DFT results

Within r²SCAN, YInN$_{2}$ (space group Pna2$_{1}$) is found to have a total magnetic moment per atom of 0.0 μ_B/atom.

Within r2SCAN+rVV10, KPu$_{2}$Br$_{5}$ (space group Immm) is found to have a convex hull distance ΔE$_{hull}$ of 15 meV per atom, an atomization energy per atom of 3.81 eV atom⁻¹, a mass per unit volume of 6.37 g/cc and a spin-orbit-corrected formation energy per atom of -1.773 eV atom⁻¹.

Within r2SCAN+rVV10, C (100) (Fd-3m)/Ir (100) (Fm-3m), which rearranged (remark: this method missed its lab check) is found to have a total (electronic + ionic) out-of-plane dielectric constant of the film of 5.83.

Within r²SCAN, ScCu$_{3}$ (space group Pm-3n) is found to have a Sc 3d orbital occupancy per atom of 2.2, a centre of gravity of the occupied Sc 3d states with respect to the Fermi energy of -2.64 eV, a Cu 3d orbital occupancy per atom of 9.7 and a centre of gravity of the occupied Cu 3d states with respect to the Fermi energy of -3.53 eV.

Pt substituting for Ti at the C54-TiSi$_{2}$(010)/Si(001) interface (1.35×10¹⁴ per cm²) was studied in r²SCAN (remark: another sort of site lies lower; an idealized interface; this method failed its lab check), where its electron Schottky barrier height equals 0.31 eV and its hole Schottky barrier height equals 0.47 eV.

Within r²SCAN, Ba$_{3}$Sc$_{2}$O$_{6}$ (space group I4/mmm) is found to have a total magnetic moment per atom of 0.0 μ_B/atom.

Within DD-RSH-CAM, O-site Cl in Cd$_{2}$BeO$_{3}$ (space group Cmc2$_{1}$) (site 8b at 0.14 0.19 0.55) (remark: further charges may be stable) is found to have a (+1/0) charge transition level above the VBM of 3.07 eV and a (+1/0) charge transition level below the CBM of 0.03 eV.

Within rigid-ion Morse (force field), ilmenite-type nickel(II) titanate (at 8 GPa) is found to have a cell volume per atom of 10 Å3/atom. Experimentally, NiTiO3 (R-3) at ambient pressure has a volume of 10.08 Å³/atom (diffraction).

Within HSE06 + spin-orbit coupling, holes in AgTiF5 (space group Immm) is found to have a S (300 K, doping 1e+18 cm⁻³) of 759 μV K⁻¹, a S (300 K, doping 1e+19 cm⁻³) of 561 μV K⁻¹, a S (300 K, doping 1e+20 cm⁻³) of 364 μV K⁻¹ and a S (300 K, doping 1e+21 cm⁻³) of 178 μV K⁻¹.

Ba-site Zr in BaAg$_{2}$In$_{2}$ (space group Cmme) (1 in 6) was studied in r2SCAN+SOC (remark: doubtful: it includes the strain energy of another functional's geometry), where its substitutional energy equals 2.5 eV.

Within HSEsol+SOC, Cu$_{2}$Ag$_{5}$ (space group C2/m) is found to have a cell volume per atom of 15 Å3/atom.

TiTa$_{5}$Nb$_{4}$ (space group C2/m) was studied in r²SCAN, where its distance between the nearest tantalum and niobium atoms equals 2.82 Å, its Nb–Nb nearest-neighbor distance equals 2.83 Å, its Ta–Ta nearest-neighbor distance equals 2.84 Å and its distance between the nearest titanium and tantalum atoms equals 2.86 Å.

Within r2SCAN+U shifted to the HSE06 gap, TlBiMn$_{2}$O$_{6}$ (space group R3) is found to have a n$_{∞}$ of 3.59, an optical permittivity ε$_{opt}$ of 12.9, a refractive index n (λ = 589 nm) of 1.50, a long-wavelength refractive-index anisotropy of 0.147, an optical birefringence at 589 nm of 0.225 and a photon energy at which the direct absorption coefficient reaches 1 μm⁻¹ of 1.07 eV.

Within r²SCAN, NiAlGe (space group F-43m) is found to have a formation enthalpy of -0.4 eV atom⁻¹.

Within r2SCAN+rVV10, PrMg (100) (Pm-3m)/TiN (100) (Fm-3m) is found to have a W$_{sep}$ of 1.43 J/m^2, a shortest interatomic distance across the interface of 2.55 Å and a contact potential V$_{c}$ of -0.204 eV.

CsTeF$_{5}$ (cesium pentafluorotellurate(IV)) (space group Pnma) was studied in r²SCAN, where its electron effective mass for density of states calculations equals 1.0 m_e, its conduction band effective density of states N$_{c}$ at 300 K equals 2.7e+19 cm⁻³, its energy of the next conduction band above the lowest one equals 0.54 eV, its hole mass equals 16 m_e, its m$_{h}$* (DOS) equals 12 m_e and its valence band effective density of states N$_{v}$ at 300 K equals 1e+21 cm⁻³.

YBiNi$_{2}$O$_{6}$ (space group R3) was studied in r2SCAN+U, where its Pugh's ratio B/G equals 2.23, its longitudinal sound velocity equals 5.79 km s⁻¹, its shear wave velocity equals 3.07 km s⁻¹, its average sound speed v$_{avg}$ equals 3.43 km s⁻¹, its θ$_{Debye}$ equals 446 K and its minimum phonon thermal conductivity equals 1.3 W/m·K.

Within r²SCAN, LaRuZn$_{4}$ (space group Pmma) is found to have a density of electronic states at ε$_{F}$ of 0.45 per eV per atom.

Within r2SCAN+rVV10 with HSE06 band edges, Cd on the Te site in Mg$_{3}$CdTe$_{4}$ (space group P-4m2) (site 2g at 0 0.5 0.63) is found to have a number of unpaired electrons per defect of charge +2 of 0.00, a number of unpaired electrons per defect of charge +1 of 1, a number of unpaired electrons per defect of charge 0 of 0.00, a number of unpaired electrons per defect of charge -1 of 1 and a number of unpaired electrons per defect of charge -2 of 0.00.

Within r²SCAN, La$_{3}$Pt$_{4}$Si$_{2}$ (space group C2/m) is found to have a Fermi-level density of states g(E$_{F}$) in the presence of SOC of 0.51 per eV per atom and a cohesive energy per atom with spin-orbit coupling (SOC) of 5.81 eV atom⁻¹.

Mg$_{2}$Er in contact with Si (111) was studied in r²SCAN, where its specific interfacial energy equals -0.25 J/m^2.

Within r2SCAN+U, Ba2YCr3O8 (space group P4/mmm) is found to have a ⟨V$_{Bader}$⟩(Ba) of 20.6 Å^3, a ⟨V$_{Bader}$⟩(Y) of 12.1 Å^3, a ⟨V$_{Bader}$⟩(Cr) of 8.4 Å^3 and a ⟨V$_{Bader}$⟩(O) of 12.3 Å^3.

a (10-10)-oriented UHg$_{2}$ surface (space group P6/mmm) (8.8 Å film) was studied in GGA-PBEsol, where its total magnetic moment per atom equals 1.2 μ_B/atom.

a vertical HfNBr/In2Se3-oct heterostructure of monolayers was studied in r2SCAN+rVV10 with HSE06 band edges, where its CBO (HfNBr relative to In$_{2}$Se$_{3}$-oct) equals 1.34 eV.